{"formula": "CaAgRhF6", "sg": "P42nm", "xc": "r2SCAN", "electric field gradient V_zz at Rh [×10²¹ V/m²]": 2.57, "asymmetry parameter of the electric field gradient at Rh": 0.09}
{"formula": "tetragonal Ti4ZrSr5O15", "sg": "P4/mmm, #123", "xc": "r2SCAN", "mean net atomic charge of Sr from Bader analysis [e]": 1.63, "mean net atomic charge of Zr from Bader analysis [e]": 2.65, "mean net atomic charge of Ti from Bader analysis [e]": 2.34, "mean net atomic charge of O from Bader analysis [e]": -1.35}
{"formula": "tetragonal Rh4FeHfMg2", "sg": "P4/mmm, #123", "xc": "r2SCAN", "mean net atomic charge of Mg from Bader analysis [e]": 1.59, "mean net atomic charge of Hf from Bader analysis [e]": 1.63, "mean net atomic charge of Fe from Bader analysis [e]": 0.61, "mean net atomic charge of Rh from Bader analysis [e]": -1.35}
{"formula": "C14H14Cl2CoN4", "sg": "P21", "xc": "r²SCAN+rVV10 shifted to the HSE06 gap", "refractive index at 589 nm for light polarized at 17° to a": 1.65, "index of refraction along b at a wavelength of 589 nm": 1.72, "principal refractive index at 589 nm (axis inclined 23° to c)": 1.78}
{"formula": "tetragonal Sn2InCo", "sg": "I4/mmm, #139", "xc": "r2SCAN", "formation energy per atom [eV per atom]": 0.1}
{"formula": "tetragonal ZnRh2La3", "sg": "P4/mmm, #123", "xc": "r2SCAN", "colour parameter L*": 78, "CIELAB red-green coordinate a*": -5, "b* coordinate in CIELAB colour space": 1, "colour coordinate C* (CIELAB)": 5}
{"formula": "monoclinic ZnSr2SbP", "sg": "P21/m, #11", "case": "substitutional C on the P site", "xc": "HSE06", "acceptor ionization energy (0/−) [eV]": 0.38, "(0/−) charge transition level below the CBM [eV]": 0.61}
{"formula": "rhombohedral Co7Y3Si2", "sg": "R-3m, #166", "xc": "r2SCAN", "calculated bandgap [eV]": 0.0}
{"formula": "Sr2Pt2Cd", "sg": "Immm", "xc": "r2SCAN", "elastic tensor component C11 [GPa]": 121, "elastic tensor component C12 [GPa]": 70.9, "elastic tensor component C13 [GPa]": 46.3, "elastic tensor component C22 [GPa]": 108, "elastic tensor component C23 [GPa]": 37.0, "elastic tensor component C33 [GPa]": 96.8}
{"formula": "orthorhombic SnSrBa", "sg": "Pnma, #62", "xc": "r2SCAN", "energy above hull (E_hull) [meV per atom]": 73, "cohesive energy [eV per atom]": 3.08, "calculated density [g/cm3]": 4.62, "ΔH_f (incl. SOC) [eV per atom]": -0.720}
{"formula": "B1 MgO", "xc": "r²SCAN+rVV10", "volume per atom [Å³/atom]": 9, "measured": "volume 9.35 Å³/atom (300 K, diffraction)"}
{"formula": "amorphous aluminum calcium silicon oxynitride (Ca/(Al+Ca+Si) = 0.37, Si/(Al+Ca+Si) = 0.24, N/(N+O) = 0.17)", "xc": "r²SCAN+rVV10", "remark": "a learned potential made the glass", "mass density (ρ) [g/cm3]": 2.938, "elastic modulus (E) [GPa]": 103, "mean coordination of the cations": 4.83, "avg. bond length [Å]": 2.054, "ΔE_f [eV per atom]": -2.90}